r²SCAN gives wurtzite-derived zinc silicon nitride (temperature: 300) a c-axis lattice thermal conductivity at room temperature from the Boltzmann transport equation with r2SCAN of 59.60 W/mK.
r²SCAN predicts that Sn3RbSb3 in Pnma (temperature: 300) has a c-axis lattice thermal conductivity at room temperature from the Boltzmann transport equation with r2SCAN of 0.19 W/mK.
r²SCAN predicts that ZnMg2F6 in Pnnm (temperature: 300) has a c-axis lattice thermal conductivity at room temperature from the Boltzmann transport equation with r2SCAN of 13.99 W/mK.
In the lab, SnS (Pnma) shows a thermal conductivity of 2.42 W/(m K) (single crystal, 300 K, light flash and DSC). r2SCAN+rVV10 gives tin monosulfide in P2_13 (temperature: 300) a c-axis lattice thermal conductivity at room temperature from the Boltzmann transport equation with r2SCAN of 2.50 W/mK.
Experiment gives In0.25Ga0.75N (alloy, P63mc) a thermal conductivity of 2.8 W/(m K) (film, 608 nm, 295 K, time-domain thermoreflectance). r²SCAN gives famatinite-type In0.25Ga0.75N (temperature: 300) a c-axis lattice thermal conductivity at room temperature from the Boltzmann transport equation with r2SCAN of 81.84 W/mK.
r2SCAN+rVV10 predicts that SnMgAg2S4 in I-4 (temperature: 300) has a c-axis lattice thermal conductivity at room temperature from the Boltzmann transport equation with r2SCAN of 0.55 W/mK.
r2SCAN+rVV10 gives WOI2Br in P4_2/mnm (temperature: 300) a c-axis lattice thermal conductivity at room temperature from the Boltzmann transport equation with r2SCAN of 19.62 W/mK.
r2SCAN+rVV10 gives In5CsTe8 in P2 (temperature: 300) a c-axis lattice thermal conductivity at room temperature from the Boltzmann transport equation with r2SCAN of 0.37 W/mK.
r2SCAN+rVV10 predicts that Mg3H4O in R-3m (temperature: 300) has a c-axis lattice thermal conductivity at room temperature from the Boltzmann transport equation with r2SCAN of 1.58 W/mK.
r2SCAN+rVV10 predicts that BaTl2Te2 in R-3m (temperature: 300) has a c-axis lattice thermal conductivity at room temperature from the Boltzmann transport equation with r2SCAN of 1.02 W/mK.
r2SCAN+rVV10 predicts that ordered Mg0.75Zn0.25S in Pmn2_1 (temperature: 300) has a c-axis lattice thermal conductivity at room temperature from the Boltzmann transport equation with r2SCAN of 14.33 W/mK.
r2SCAN+rVV10 predicts that LiBSe2 in I-42d (temperature: 300, grain: 20) has a c-axis lattice thermal conductivity at room temperature from the Boltzmann transport equation with r2SCAN of 11.32 W/mK.
r2SCAN+rVV10 predicts that ordered ZnSe0.5S0.5 in R3m (temperature: 300) has a c-axis lattice thermal conductivity at room temperature from the Boltzmann transport equation with r2SCAN of 17.53 W/mK and a gain in phonon thermal conductivity at room temperature on removing isotope scattering (r2SCAN with a dispersion correction) of 4.8 %.